DFT results

crystal	symmetry	case	functional	remark	computed band gap [eV]	expt.
Sr$_{2}$Zn$_{2}$SnN$_{4}$	R$\bar{3}$m	-	HSE06 hybrid DFT	-	1.53	-
HfAu2Zn	Fm-3m	-	r2SCAN meta-GGA	-	0.00	-
2M-tungsten disulfide	C2/m	-	HSE06 hybrid DFT	-	0.00	WS2 (2H): band gap 1.4 eV (indirect, bulk)
NaTlCl4	P4/nbm	-	HSE06 hybrid DFT	-	3.42	-
delafossite copper gallium oxide	R$\bar{3}$m	20 GPa	GGA-PBEsol	-	1.36	CuGaO2 (R-3m) at ambient pressure: band gap 2.55 eV (powder, optical absorption)
HfTiTc	I4mm	-	GGA-PBEsol	-	0.00	-
InGa$_{5}$N$_{6}$	Cm	+2% axial strain in the [001] direction	r2SCAN meta-GGA	-	1.44	-
Tb(OH)3	P2/m	-	HSE06 hybrid DFT	4f levels left out	4.66	-
Na$_{4}$SrAs$_{2}$	R$\bar{3}$m	-	r2SCAN+rVV10	-	1.05	-
Rb2SiBr6	Fm-3m	-	HSE06 hybrid DFT	-	2.50	-
NbOCl2	C2	-	HSE06 hybrid DFT	-	1.85	-
LiSr$_{2}$ReO$_{6}$	I4/m	-	HSE06 hybrid DFT	-	3.29	-
ordered Ge$_{0.25}$Si$_{0.75}$	C2/m	-	r2SCAN meta-GGA	-	0.73	-
KInBr$_{2}$	Pmmn	-	vdW-DF-cx	-	2.52	-
MnUNSe	P4/nmm	-	r2SCAN+rVV10	-	0.00	-
RbMg$_{2}$InCl$_{6}$	P6$_{3}$/mmc	-	HSE06+D3	-	4.84	-